compound & symmetry & system & theory & remark & cell volume per atom [Å³ per atom] & measured \\
\hline
H3Se2 & P1 & at 3 GPa & HSE06+D3 & - & 14.5 & - \\
Fe$_{2}$GdSi$_{2}$ & I4/mmm, no. 139 & - & SevenNet-l3i5 (machine-learned potential) & - & 15.2 & - \\
LuCoIrGe2 & I-4m2 & -1.5% biaxial strain in the (001) plane & HSE06 & - & 15.9 & - \\
Li2CaSnS4 & I-42m & - & r2SCAN & - & 21.5 & - \\
C$_{5}$H$_{8}$Cl$_{8}$N$_{6}$O$_{4}$P$_{6}$ & P$\bar{1}$, no. 2 & - & r2SCAN+rVV10 & - & 15.0 & volume 15.34 Å³/atom (120 K, diffraction) \\
PdUSb$_{2}$ & P4/nmm, no. 129 & - & PBEsol & not the ground state & 21.8 & - \\
VTa$_{4}$C$_{2}$N$_{3}$ & P3m1, no. 156 & - & HSE06 & - & 10.5 & - \\
Al$_{2}$GaInP$_{4}$ & Cm, no. 8 & - & PBEsol & - & 21.5 & - \\
CsKSb & Pnma & - & r2SCAN+rVV10 & - & 41.5 & - \\
CdScAsSe & R3m & - & mBEEF & - & 29.1 & - \\
Au3Ag6In2 & C2/m & - & HSE12s+SOC & - & 18.3 & - \\
AuZr$_{3}$ & Pm$\bar{3}$m, no. 221 & - & r2SCAN & - & 20.9 & AuZr3 (Pm-3n): volume 20.64 Å³/atom (diffraction) \\
Al$_{5}$Ni$_{2}$Y & I4/mmm, no. 139 & - & r2SCAN & - & 15.5 & - \\
In$_{4}$FrBr$_{5}$ & C2/m, no. 12 & - & r2SCAN+rVV10 & - & 37.7 & - \\
Nb$_{2}$NaKO$_{6}$ & Pm, no. 6 & - & r2SCAN & - & 12.7 & - \\
AlCoIrMn & P4/nmm, no. 129 & - & r2SCAN & - & 12.9 & - \\
alpha′-InAg$_{3}$ & Pm$\bar{3}$m, no. 221 & - & r2SCAN+rVV10 & - & 18.0 & volume 17.79 Å³/atom (diffraction) \\
Ru$_{3}$WNb$_{2}$Ti$_{2}$ & P4mm, no. 99 & - & PBEsol & - & 15.1 & - \\
In$_{3}$Co$_{2}$Mn & P4/mmm, no. 123 & - & HSE06 & doubtful & 18.6 & - \\
AlIn$_{3}$K$_{4}$P$_{4}$ & Pm, no. 6 & - & r2SCAN & - & 28.2 & - \\
UBr3F & C2/m & - & r2SCAN+rVV10 & - & 29.2 & - \\
HfPbK$_{2}$Te$_{4}$ & P2/m, no. 10 & under 1.5 GPa pressure & BLYP & - & 36.3 & - \\
Au$_{2}$YLa & P4/mmm, no. 123 & - & r2SCAN & - & 24.8 & - \\
YSiGe & P6/mmm, no. 191 & (3,3) superlattice & r2SCAN & - & 20.4 & - \\
TiRh$_{3}$Na$_{3}$S$_{8}$ & R$\bar{3}$m, no. 166 & - & r2SCAN & - & 18.8 & - \\
Ga$_{2}$Cr$_{2}$SeS$_{5}$ & Cm, no. 8 & - & r2SCAN+rVV10 & - & 19.8 & - \\
WMo$_{3}$Se$_{12}$ & R$\bar{3}$, no. 148 & - & PET-OMAD-S (machine-learned potential) & - & 21.4 & - \\
Pu$_{3}$PbRb$_{2}$O$_{12}$ & P$\bar{1}$, no. 2 & - & r2SCAN+U & - & 16.9 & - \\
Zr2VIn & P4/mmm & - & PET-OMat-S (machine-learned potential) & - & 20.5 & - \\
RbKAuAs & P21/m & -1.5% biaxial strain in the (010) plane & r2SCAN & - & 30.8 & - \\
Ir$_{5}$Ru$_{3}$ & I$\bar{4}$m2, no. 119 & - & r2SCAN & - & 13.9 & - \\
wurtzite InP & - & - & r2SCAN+rVV10 & - & 25.5 & InP (F-43m): volume 25.03 Å³/atom (diffraction) \\